First-principles data

[r2SCAN] LiAgMgI4 [I-4]: mean atomic volume = 37.1 Å³ per atom
[r²SCAN+rVV10] Te4O9 [R-3]: mean atomic volume = 14.0 Å³ per atom; vs experimental value: volume = 13.97 Å³/atom (diffraction)
[r2SCAN] ZnTiO3 (zinc metatitanate) [Cmc21]: mean atomic volume = 10.5 Å³ per atom
[r2SCAN] Sc2AuZn2 [I4mm]: mean atomic volume = 17.8 Å³ per atom
[BEEF-vdW] Pt3ZrS5Te3 [P3m1]: mean atomic volume = 24.1 Å³ per atom
[r2SCAN] CaFe4Sb12 [Im-3]: mean atomic volume = 22.9 Å³ per atom
[r²SCAN+U] Cs3UI2Cl6 [C2/m]: mean atomic volume = 43.9 Å³ per atom
[r²SCAN+rVV10] Ba3LaZr2Ti2N8 [P4mm]: mean atomic volume = 16.3 Å³ per atom
[MACE-MPA-0+D3(BJ) (machine-learned potential)] ZnSc4As4S [R3m], -1.5% uniaxial strain along [11-20]: mean atomic volume = 26.6 Å³ per atom
[SG4] CsCuC2 [P4/mmm]: mean atomic volume = 27.9 Å³ per atom
[r²SCAN+rVV10] As2Se3 (diarsenic triselenide) [P21/m]: mean atomic volume = 23.9 Å³ per atom; vs experimental value: As2Se3 (P21/c): volume = 25.93 Å³/atom (diffraction)
[r2SCAN] Au4Sn3 [I-43d]: mean atomic volume = 21.4 Å³ per atom
[r2SCAN] YLu5Al2N2 [I4/mmm]: mean atomic volume = 20.1 Å³ per atom
[r2SCAN] CoBiSb [Pmn21]: mean atomic volume = 21.5 Å³ per atom
[r2SCAN] HfTiW2Si4 [Pmmm]: mean atomic volume = 15.0 Å³ per atom
[r2SCAN] BiGaTeO6 [P312]: mean atomic volume = 12.9 Å³ per atom
[PBEsol] V3W4 [R-3]: mean atomic volume = 14.4 Å³ per atom
[r2SCAN] Ru7B3 [P63mc]: mean atomic volume = 11.3 Å³ per atom; vs experimental value: volume = 11.37 Å³/atom (diffraction)
[rev-vdW-DF2] Pt2S3 (platinum sesquisulfide) [Pmmn]: mean atomic volume = 20.9 Å³ per atom
[r2SCAN] Ca2NiZn [P21/m]: mean atomic volume = 23.8 Å³ per atom
[r²SCAN+rVV10] LiCa2NpSe4 [P2/m]: mean atomic volume = 25.2 Å³ per atom
[r2SCAN] cuprite red copper oxide: mean atomic volume = 12.8 Å³ per atom; vs experimental value: volume = 12.96 Å³/atom (diffraction)
[MS1] NiIn2 [P4/mmm]: mean atomic volume = 19.3 Å³ per atom
[r²SCAN+rVV10] Li3CeSc2Te6 [C2/m]: mean atomic volume = 27.4 Å³ per atom